DFT results

r²SCAN with HSE06 band edges run on chalcopyrite AgAlS2 [I-42d], Al vacancy, in the growth that favours it most finished: formation energy at the VBM for charge state +3 = 1.69 eV, formation energy at the VBM for charge state +1 = 1.85 eV, formation energy at the VBM for charge state 0 = 2.67 eV, formation energy at the VBM for charge state -2 = 5.51 eV, formation energy at the VBM for charge state -3 = 7.64 eV
r²SCAN+U run on Bi12FeO20 [I222, orthorhombic] finished: local magnetic moment on Fe = 3.15 Bohr magnetons
DFT-r2SCAN run on TbCuSi [P6_3/mmc, hexagonal] finished: hyperbolic spectral bandwidth Δ(ħω) = 0.18 eV, mean interband ε″ (800–2500 nm) = 31
r²SCAN+rVV10 run on RbHf2TaN4 [P-6m2, hexagonal] finished: average volume per atom = 13.1 Å3/atom
DFT-r2SCAN run on YMgIr [P-62m, hexagonal] finished: Fermi-level DOS including spin-orbit effects = 0.50 per eV per atom, E_coh with spin-orbit coupling = 4.74 eV per atom
DFT-r2SCAN run on SrNi5Sb3 [Cmcm, orthorhombic] finished: nickel 3d occupation number per atom = 9.0, band center ε_3d − EF of occupied Ni states = -1.88 eV, antimony 5s occupation number per atom = 1.6, band center ε_5s − EF of occupied Sb states = -10.41 eV, antimony 5p occupation number per atom = 3.9, band center ε_5p − EF of occupied Sb states = -4.07 eV
r²SCAN+rVV10 run on Au(H5O2)(NO3)4·H2O [C2/c, monoclinic] finished: ΔE(VB1–VB2) = 0.00 eV
r²SCAN+rVV10 run on C16H22Br2N2 [P-1, triclinic] finished: average volume per atom = 9.3 Å3/atom; vs experiment: volume = 9.96 Å³/atom (298 K, diffraction)